| Formula | Symmetry | System | Functional | Remark | Result | observed |
|---|---|---|---|---|---|---|
| Cs₂SeI | I4/mmm, tetragonal | - | r2SCAN+rVV10 | - | Cs-site V_zz -4.26 ×10²¹ V/m²; cesium electric field gradient (EFG) asymmetry parameter 0.12; magnitude of e²qQ/h at the Cs site 0.353 MHz; position of the highest-frequency peak in the cesium NQR spectrum 0.076 MHz; Se-site V_zz 63.3 ×10²¹ V/m²; selenium electric field gradient (EFG) asymmetry parameter 0.00 | - |
| Al₃ZnY₃Si₂ | P6̄2m, hexagonal | - | DFT (r2SCAN) | - | bare plasma frequency ω_pl 3.03 eV; root-mean-square Fermi velocity 4.18 ×10⁵ m/s; ρλ 24.6 ×10⁻¹⁶ Ω m²; minimum plasma energy ħω_p 2.66 eV; largest intraband plasma frequency 3.19 eV; resistivity scaling figure of merit ρλ for the best axis 22.6 ×10⁻¹⁶ Ω m² | - |
| V3Ni12Zn | P4/mmm | - | DFT (r2SCAN) | - | closest V–Ni contact distance 2.40 Å; shortest Ni–Ni distance 2.46 Å; closest Ni–Zn contact distance 2.49 Å | - |
| KNa2POS3 | Cm | at 1 GPa | DFT (r2SCAN) | - | volume per atom 21.1 Å³/atom | - |
| Mg2Co3CrS8 | R-3m | - | DFT (r2SCAN) | - | per-atom electron population of the occupied Co(3d) states 7.6; occupied Co 3d band center relative to the valence band maximum -1.41 eV; per-atom electron population of the occupied Cr(3d) states 4.7; occupied Cr 3d band center relative to the valence band maximum -1.89 eV; per-atom electron population of the occupied S(3p) states 4.8; occupied S 3p band center relative to the valence band maximum -3.09 eV | - |
| tetragonal double perovskite WCaSr₂O₆ | - | Li incorporated on the Ca sublattice (Li_Ca), growth conditions giving the lowest defect formation energy | r2SCAN with HSE06 band edges | further charges may be stable; The perfect crystal gains by a distortion that a defect or a carrier set off in another calculation, so it is probably unstable at 0 K, and these numbers are for the undistorted form | E_f(q = -1, E_F = E_VBM) 2.12 eV | - |
| Pb₃Po₂At₂ | C2/m, monoclinic | - | r2SCAN+rVV10 | - | average Pb Bader charge 0.69 e; average Po Bader charge -0.59 e; average At Bader charge -0.45 e | - |
| C6HOF5 | P21/c | - | r2SCAN+rVV10 | - | E_above_hull 333 meV atom⁻¹; cohesive energy per atom 5.17 eV atom⁻¹; density 2.18 g/cm^3 | - |
| CdCu₂SiSe₄ | I4̄2m, tetragonal | S incorporated on the Se sublattice (S_Se), 1 of 16 replaced | DFT (PBEsol) | - | calculated largest eigenvalue gap in the neighborhood of the Fermi level 0.383 eV; calculated energy of the lowest unoccupied state relative to the highest occupied state 0.383 eV | - |
| SnGe | C2/m, monoclinic | - | vdW-DF-cx | - | density of states within about 0.2 eV of the Fermi energy 0.042 states/eV per atom | - |
| Au₆Ag₆Ca | Immm, orthorhombic | - | DFT (r2SCAN) | - | bare plasma frequency ω_pl 5.84 eV; root-mean-square Fermi velocity 9.55 ×10⁵ m/s; ρλ 14.5 ×10⁻¹⁶ Ω m²; minimum plasma energy ħω_p 5.66 eV; largest intraband plasma frequency 6.18 eV; resistivity scaling figure of merit ρλ for the best axis 13.4 ×10⁻¹⁶ Ω m² | - |
| MgAl2O4 spinel | Fd-3m | -1.2% uniaxial strain along [111] | DFT (PBEsol) | - | volume per atom 9.4 Å³/atom | unstrained MgAl2O4 (Fd-3m): volume = 9.42 Å³/atom (diffraction) |
| KCmW₂O₈ | C2/c, monoclinic | - | DFT (r2SCAN) | - | net magnetic moment 0.00 μB per formula unit | - |
| SrCaFe(PO4)2 | P-1 | at 600 K | r2SCAN+U | - | 50% quantile of the κ_L-weighted phonon frequency distribution for a 100 nm grain size 54 1/cm; 90% quantile of the κ_L-weighted phonon frequency distribution for a 100 nm grain size 231 1/cm | - |
| rhombohedral GeTe(112̄0) on a chalcopyrite CuBS₂(101) substrate | - | - | r2SCAN+rVV10 | - | work of separation (WoS) 1.02 J m⁻²; shortest nearest-neighbor distance across the interface 2.40 Å; interface dipole -0.02 eV | - |
| C14H8CdN4O4 | P21/c | - | hybrid DFT (HSE06) | - | calculated band gap 4.40 eV | - |